Computed values

formula; symmetry; system; functional; remark; result; measured
ZnGa₂SeSTe₂; #1; -; PBEsol; without LO-TO splitting; highest Γ-point phonon frequency 315 1/cm; -
AgGaI₃Br; #1; -; r2SCAN+rVV10; -; "electron occupation of the 4d subshell per silver atom 9.9; Ag 4d-band center vs. VBM (occupied states) -2.46 eV; electron occupation of the 4s subshell per gallium atom 1.1; Ga 4s-band center vs. VBM (occupied states) -7.09 eV; electron occupation of the 4p subshell per gallium atom 1.8; electron occupation of the 5p subshell per iodine atom 5.2"; -
YSF; P-6m2; temperature: 300, grain: 20; r²SCAN; -; "phonon thermal conductivity κph in the direction where it is highest, from the Boltzmann equation with r2SCAN at 300 K 7.64 W/mK; isotropic average of the lattice thermal conductivity tensor at 300 K without isotopic disorder (phonon Boltzmann equation, r2SCAN meta-GGA) 7.40 W/mK; 4-phonon to total scattering rate ratio for heat-carrying modes (phonon BTE, r2SCAN, 300 K) 5.0 %; phonon MFP at 50% of cumulative κL at 300 K from the Boltzmann transport equation with r2SCAN 16.6 nm; r2SCAN phonon thermal conductivity in the a direction at 300 K from Boltzmann transport theory 7.26 W/mK; lattice contribution to the thermal conductivity along b at 300 K (Boltzmann transport, r2SCAN meta-GGA) 7.26 W/mK"; -
Fe4Pt5Cu; P4/mmm; -; r²SCAN; -; "reflectivity at 450 nm 60 %; reflectivity at 550 nm 61 %; reflectivity at 633 nm 59 %; reflectivity at 650 nm 59 %"; -
AgCuF₆; #148; -; r²SCAN; -; magnetization M 0.00 Bohr magnetons per atom; -
ZnSnAs₂; #160; -; r²SCAN; -; lowest q = 0 optical phonon frequency ν_opt (minus sign if imaginary) 49.29 1/cm; -
Ba₃Si₂B₆O₁₆; #2; valence-band holes; r2SCAN with spin–orbit coupling; The holes are so heavy that they may hop rather than move in bands, which the calculation assumes; "thermopower at 300 K for a doping level of 1e+18 cm⁻³ 763 uV/K; thermopower at 300 K for a doping level of 1e+19 cm⁻³ 565 uV/K; thermopower at 300 K for a doping level of 1e+20 cm⁻³ 368 uV/K; thermopower at 300 K for a doping level of 1e+21 cm⁻³ 176 uV/K"; -
L10 CoNi; -; -; r2SCAN with spin–orbit coupling; -; "orbital moment of Co for c-axis magnetisation 0.073 μB; orbital moment of Ni for c-axis magnetisation 0.044 μB; orbital magnetic moment of cobalt with spins along the a axis 0.067 μB; orbital magnetic moment of nickel with spins along the a axis 0.037 μB"; -
cubic antiperovskite Ca₃GeO; #221; -; HSE06; -; "computed direct band gap 0.48 eV; computed fundamental gap including spin–orbit effects 0.43 eV; computed direct gap Eg,dir with spin-orbit coupling included 0.43 eV"; Ca3GeO (Imma): optical gap 0.8 eV (from a Tauc plot for a direct gap, at room temperature, by diffuse reflectance, on a pressed powder)
Ca₇Sb₃N₂; #65; -; r²SCAN; -; "interband ε2 at 0.5 eV 12; interband ε2 at 0.75 eV 2.7; interband ε2 at 1 eV 3.3; interband ε2 at 1.25 eV 4.5; interband ε2 at 1.5 eV 4.0; interband ε2 at 2 eV 2.3"; -
Be₂Al₂Si₂P₅N; #1; -; r²SCAN; -; volume 16.0 Å3/atom; -
Y3CuGeS7; P63; holes; r2SCAN with spin–orbit coupling; -; "maximum power factor divided by relaxation time at 300 K 6.8 ×10¹⁰ W/(m K² s); maximum power factor divided by relaxation time at 600 K 9.8 ×10¹⁰ W/(m K² s); maximum power factor divided by relaxation time at 900 K 10 ×10¹⁰ W/(m K² s)"; -